Simulation summary

Sc3HfPt4 in Pmmm, No. 47; r2SCAN; colour CIELAB (L*) 77; colour CIELAB (a*) -4; colour CIELAB (b*) 45; colour CIELAB (C*) 46
CrFe7 in I4/mmm, No. 139; r2SCAN; elastic constant (C11) 276 GPa; elastic constant (C12) 67.6 GPa; elastic constant (C13) 112 GPa; elastic constant (C33) 240 GPa; elastic constant (C44) 105 GPa; elastic constant (C66) 55.2 GPa
Na14Cd2O9 in P-3, No. 147, oxygen vacancy (VO), site 1a at 0 0 0; r²SCAN with HSE06 band edges (remark: further charges may be stable); emission width at 300 K (hole capture at charge +1) 0.50 eV
HfMoS2Te2 in P3m1; HISS+SOC; computed band gap 0.00 eV
calcium titanate-type MgAl2O4, +0.75% uniaxial strain along [100]; PET-OMAD-S (machine-learned potential); volume 8.6 Å³ per atom [experiment: unstrained MgAl2O4 (Fd-3m): volume 9.87 Å³/atom (diffraction)]
CsSmHgTe3 in Cmcm, No. 63; r²SCAN+rVV10 shifted to the HSE06 gap (remark: 4f levels left out); computed onset above band gap 0.18 eV; onset of direct absorption at 10 per μm 2.66 eV; direct absorption at 589 nm 3.3 per μm; efficiency of an ideal solar cell 0.5 μm thick by direct absorption 23.7 %
Y2MnZnC in P4/mmm, No. 123; r2SCAN; unscreened plasma energy of free electrons 3.11 eV; least unscreened plasma energy over polarisations 2.76 eV; lowest plasmon 14.06 eV; sunlight absorbed by an opaque piece 51 %; daylight through a 10 nm film 28 %; width of hyperbolic range 0.00 eV
CuAl2CrTi2S8 in Cm, No. 8, at 600 K; r2SCAN; median free path (heat carriers) 62 nm; median speed (heat carriers) 3.5 km/s; median lifetime (heat carriers) 15 ps
HfTiN2O in I4mm, No. 107, +1.6% biaxial strain in the (110) plane, other dimensions held; r2SCAN; lowest optical phonon at the zone centre (negative if imaginary) 169.5 cm⁻¹; mean electronic relative permittivity 6.308; long-wavelength refractive index (mean over directions) 2.512
Gd2B3C2 in Cmmm, No. 65; r2SCAN; formation energy -0.55 eV per atom
HfV2WO10 in P4, No. 75, at 2.5 GPa; HSE06; onset of strong absorption (10 per μm) 4.556 eV; reflectance at 589 nm 14.27 %; refractive index at 589 nm 2.214; extinction coefficient at 589 nm 0.000; refractive index at 193 nm 1.983; extinction coefficient at 193 nm 1.351
monolayer GeSe on W(110); r²SCAN+rVV10 (remark: the sheet didn't stay whole); unrelaxed work of separation 3.865 J/m²; spacing 2.165 Å; work function of the contact 5.002 eV; change of vacuum level on adding the sheet -0.405 eV
K4IrAgSn9 in Fmm2, No. 42; r²SCAN+rVV10; computed least direct gap 0.71 eV
CsCoCl3·2H2O in Pcca, No. 54; r²SCAN+U; computed band gap 3.58 eV
YMoB4 in Pbam, No. 55, silicon-for-boron substitution (SiB), site 4h at 0.21 0.81 0.5, in the growth that favours it most; r²SCAN with HSE06 band edges; formation energy with Fermi level in mid gap 0.86 eV
C10H8N2O8Se2V2 in P-1, No. 2; r²SCAN+rVV10; electrons per atom (filled shells, N 2p) 3.3; band centre from the valence band top (filled shells, N 2p) -5.57 eV; electrons per atom (filled shells, H 1s) 0.6; band centre from the valence band top (filled shells, H 1s) -6.92 eV; electrons per atom (filled shells, V 3d) 3.1; band centre from the valence band top (filled shells, V 3d) -3.42 eV
NbNiB2 in Pnma, No. 62; r2SCAN; colour CIELAB (L*) 76; colour CIELAB (a*) -1; colour CIELAB (b*) 2; colour CIELAB (C*) 2
Ge substituting for Si at the TiSi(101)/Si(001) interface, 1.69×10¹⁴ per cm²; HSE06 (remark: an idealized interface; the same calculation in r2SCAN failed its lab check); segregation energy (from the interior of Si) -0.07 eV; segregation energy (from the interior of TiSi) -0.42 eV; partition energy (inside TiSi less inside Si) 0.34 eV; shift of the electron barrier (doped less clean) -0.02 eV
La2Pt3InGa4 in P-4m2, No. 115; r2SCAN; colour CIELAB (L*) 77; colour CIELAB (a*) 0.00; colour CIELAB (b*) 3; colour CIELAB (C*) 3
Rb2NaCmBr6 in Fm-3m, No. 225; r²SCAN+rVV10; site moments (Cm) 6.72 μB
film of La2SiO5 (010) (P21/c) on Rh (111) (Fm-3m); r²SCAN+rVV10 (remark: an idealized interface; this method failed its lab check); inverse interface capacitance with relaxed ions 0.4 m²/F; added equivalent oxide thickness with relaxed ions 0.2 Å
Mg4Ni2SiO8 in I4/mmm; r²SCAN+U; density 4.32 g/cm³; energy above competing phases 42 meV/atom
Ge, migration of the antimony interstitial, charge state +1; RPA+ on r²SCAN's orbitals; migration barrier (in all three dimensions) 0.81 eV
In2S3 in Imm2, No. 44, electron carriers; r²SCAN + spin-orbit coupling; Seebeck coefficient at 900 K (doping 1e+18 per cm³) -446 μV/K; Seebeck coefficient at 900 K (doping 1e+19 per cm³) -254 μV/K; Seebeck coefficient at 900 K (doping 1e+20 per cm³) -99 μV/K
Co7Si6O12Cl14 in P-3, No. 147; r²SCAN+U+rVV10; largest atomic moment 2.66 μB; magnetisation 0.00 T; lead of parallel spins over the best other order -1 meV per magnetic atom
KPdHCl6 in P-1; r²SCAN + spin-orbit coupling; valence spin splitting 0.00 meV; valence spin splitting coefficient α 0.00 eV Å; conduction spin splitting 0.00 meV; conduction spin splitting coefficient α 0.00 eV Å
SrCuInP2 in C2/m, No. 12; r2SCAN; bulk over shear modulus 2.52; longitudinal sound speed 3.93 km/s; transverse sound speed 2.00 km/s; mean sound speed 2.25 km/s; Debye temperature 231 K; minimum lattice thermal conductivity 0.53 W/(m K)
WV2CN2 in Fmmm, No. 69, on the lattice of CrV2CN2; HSE06; density of states within about 0.4 eV of the Fermi level 0.574 states/eV per atom
K5IrO6 in C2/m, No. 12, Mössbauer hyperfine parameters of 193Ir; r2SCAN; isomer shift against Ir metal (Ir) 1.45 mm/s
LiBa4Sb3O12 in Im-3m; r2SCAN; electron Frohlich coupling 2.09; electron polaron binding 118 meV; electron polaron mass 0.58 m_e; hole Frohlich coupling 4.46; hole polaron binding 262 meV
WC-type MoN, at 600 K; r2SCAN (remark: metallic, and in good metals electrons carry most of the heat; the lattice part leaves out scattering by electrons, so may be too high); lattice thermal conductivity 7.4 W/(m K); isotopically pure lattice thermal conductivity 7.6 W/(m K); lattice thermal conductivity in 100 nm grains 6.0 W/(m K); lattice thermal diffusivity 1.9 mm²/s; isochoric heat capacity 3.87 MJ/(m³ K); heat capacity weighted anharmonic linewidth percent of frequency 6.6
Ba5Pt2Zn5 in C2/m, No. 12; r2SCAN; elastic constant (C44) 13.4 GPa; elastic constant (C55) 10.2 GPa; elastic constant (C66) 13.6 GPa; elastic constant (C15) 3.1 GPa; elastic constant (C25) 1.1 GPa; elastic constant (C35) 1.9 GPa